Calculated properties

Task: estimate the r²SCAN+rVV10 result for NaBiV<sub>2</sub>O<sub>6</sub> in P4mm.
Answer: G 43 GPa and elastic modulus 108 GPa

Q: What does HSE give for MgZnTiO<sub>4</sub> in Imma?
A: The theoretical minimum direct band gap is 3.90 eV.

Task: estimate the r²SCAN result for NbCo<sub>2</sub>Rh<sub>5</sub> in P4/mmm.
Answer: density 11.07 g/cc, crystal binding energy relative to isolated atoms 5.63 eV/atom and total density of states (TDOS) at E<sub>F</sub> 0.66 per eV per atom

Task: estimate the PBEsol+DMFT at 600 K result for Cs<sub>3</sub>Mn<sub>2</sub>O<sub>8</sub> in R-3m (double counting: following, kelvin: 600).
Answer: proportion of states on the magnetic ions at the poorer edge of the DMFT band gap, defined as 0 if the gap is absent or set by a broad band 0.0 %

Q: What does PBE+D3 give for zinc-blende BP?
A: The formation energy from the elements is -0.51 eV/atom.
As measured, it has a formation enthalpy of -115 kJ/mol (from β-rhombohedral boron and white phosphorus, at 298 K, by fluorine combustion calorimetry).

Task: estimate the r²SCAN+U result for Fe<sub>3</sub>O<sub>4</sub> in Imma.
Answer: density 5.11 g/cc
As measured, Fe3O4 (inverse spinel, Fd-3m) has a density of 5.2 g/cm³.

Task: estimate the the learned potential PET-MAD, at its own relaxed structure and not DFT's result for Cu2AuZn in P4/nmm.
Answer: volume after relaxation with a machine learning potential 13.65 Å³ per atom, formation energy ΔE<sub>f</sub> with structures relaxed and evaluated by a machine-learned interatomic potential -0.087 eV/atom and MLIP energy above competing phases (MLIP-relaxed structures) 38 meV per atom

Q: What does r²SCAN give for La2PI in R-3m?
A: The density is 5.72 g/cc, the crystal binding energy relative to isolated atoms is 4.81 eV/atom and the total density of states (TDOS) at E<sub>F</sub> is 0.39 per eV per atom.

Q: What does r²SCAN+rVV10 give for Mg<sub>2</sub>ZnSb<sub>2</sub> in P3m1?
A: The average volume per atom is 24.4 Å³ per atom.

Task: estimate the r²SCAN result for LiCuO<sub>2</sub> in P6<sub>3</sub>mc.
Answer: average volume per atom 8.6 Å³ per atom

Q: What does GGA-PBEsol give for Ru<sub>3</sub>OsAl<sub>8</sub> in Immm?
A: The bulk modulus K is 185 GPa.

Task: estimate the GGA-PBEsol result for ScNi in Pm-3m (at 8 GPa).
Answer: elastic constant C<sub>44</sub> 61.96 GPa, Hill-averaged Poisson ratio 0.331, polycrystalline P-wave velocity 6.153 km s⁻¹, transverse elastic wave velocity in the polycrystal 3.090 km s⁻¹ and Debye temperature Θ<sub>D</sub> from the average sound velocity 424.4 K

Q: What does r²SCAN give for Pt<sub>3</sub>Sb in I4/mmm?
A: The formation energy from the elements is -0.19 eV/atom.

Q: What does GGA-PBE give for BaSi in Cmcm (remark: doubtful)?
A: The mean Fermi velocity ⟨v<sub>F</sub>⟩ is 2.807 10⁵ m/s.

Q: What does GGA-PBEsol give for the (11-20) surface of delta-WN (4.3 Å film)?
A: The surface formation energy is 2.26 J m⁻².

Q: What does GW (G0W0 from PBEsol) give for Al3BN4 in Pm (at 8 GPa)?
A: The theoretical lowest direct bandgap is 6.074 eV.

Task: estimate the r²SCAN result for GdScIr<sub>4</sub> in F-43m.
Answer: density 15.49 g/cc, crystal binding energy relative to isolated atoms 6.89 eV/atom and total density of states (TDOS) at E<sub>F</sub> 0.50 per eV per atom

Task: estimate the HSE result for a nanosheet of InGaSe<sub>2</sub> (two layers, turned 180°, Se over In).
Answer: theoretical lowest direct bandgap 1.881 eV

Task: estimate the GGA-PBEsol result for KC<sub>8</sub> in P6/mmm.
Answer: density 2.01 g/cc and total density of states (TDOS) at E<sub>F</sub> 0.25 per eV per atom

Q: What does GGA-PBEsol give for BeH<sub>2</sub> in P3<sub>1</sub>21?
A: The Hill-averaged shear modulus G<sub>H</sub> is 25.55 GPa, the Young's modulus (Voigt–Reuss–Hill average) is 60.07 GPa, the elastic constant C<sub>11</sub> is 52.06 GPa, the elastic constant C<sub>12</sub> is 20.13 GPa and the elastic constant C<sub>13</sub> is 12.04 GPa.

Task: estimate the r²SCAN+rVV10 result for ThSnBr6 in P-1.
Answer: magnetic moment 0.00 μB per atom

Task: estimate the r²SCAN result for LiMo<sub>3</sub>Se<sub>3</sub> in P-3.
Answer: density 5.95 g/cc, E<sub>hull</sub> (compound itself excluded from the hull) 36 meV per atom and crystal binding energy relative to isolated atoms 4.42 eV/atom

Task: estimate the HSE result for Cu<sub>2</sub>ThSe<sub>3</sub> in Cmcm.
Answer: theoretical minimum direct band gap 2.50 eV, density 6.44 g/cc and E<sub>hull</sub> (compound itself excluded from the hull) 13 meV per atom

Task: estimate the PW91 result for hexagonal CdSe.
Answer: lowest ω<sub>opt</sub>(Γ) (< 0 if imaginary) 27.81 cm⁻¹

Task: estimate the LDA result for C15 Laves phase TaV<sub>2</sub>.
Answer: average volume per atom 14.3 Å³ per atom
In the lab, it shows a volume of 15.29 Å³/atom (diffraction).

Q: What does GGA-PBEsol give for zinc-blende GaP in F-43m (+0.8% biaxial strain in the (001) plane)?
A: The electron effective mass is 0.31 m_0.
Measurements on GaP (F-43m) find an electron mass of 0.25 m_e (n-type, cyclotron mass, B along [100], pulsed-field cyclotron resonance).

Task: estimate the GGA-PBE result for Sc<sub>4</sub>Ir<sub>11</sub>B<sub>5</sub> in P4/m.
Answer: largest site-resolved magnetic moment 0.22 Bohr magnetons, magnetic polarization J 0.00 T, abs((N_↑ − N_↓)/(N_↑ + N_↓)) at E<sub>F</sub> 0.0 % and E(lowest non-FM order) − E(FM) 0.0 meV per magnetic atom

Task: estimate the r²SCAN result for BiCuSe<sub>2</sub> in R-3m.
Answer: magnetic moment 0.00 μB per atom

Q: What does GGA-PBEsol give for LaCo2B2 in I4/mmm?
A: The N(E) within ~0.2 eV of E<sub>F</sub> is 0.432 states/eV per atom, the Drude plasma energy ħω_p averaged over directions is 3.922 eV, the ħω_p,ab is 3.582 eV, the Drude plasma energy ħω_p along the c axis is 4.526 eV, the direction-averaged ρλ is 13.76 10⁻¹⁶ Ω m² and the basal-plane ρλ is 15.97 10⁻¹⁶ Ω m².

Q: What does LAK give for CaPbTe<sub>2</sub> in P4/mmm (remark: doubtful)?
A: The energy relative to the composition-weighted average of CaTe and PbTe in their Fm-3m forms is 17.77 meV per atom.

Task: estimate the GGA-PBEsol result for ZnSiO3 in Imm2.
Answer: lattice constant a 2.759 angstrom, b lattice parameter 10.86 angstrom and c-axis lattice parameter 5.881 angstrom

Task: estimate the r²SCAN+rVV10, for the best-conducting or the mean polarisation result for MgPt<sub>2</sub>ZnSn<sub>2</sub> in P-4m2.
Answer: lowest plasmon energy for the electric field along the most conductive direction or averaged over directions 15.11 eV